{"formula": "C6H7O2N3 (P212121, 72 atoms per cell, 100 K, diffraction)", "source": "experimental", "cell volume V": "642.2 Å³, or 8.92 Å³ per atom"}
{"formula": "LiNbO3 (R3c, 30 atoms per cell, hexagonal axes)", "source": "experimental", "cell volume V": "318.2 Å³, or 10.61 Å³ per atom"}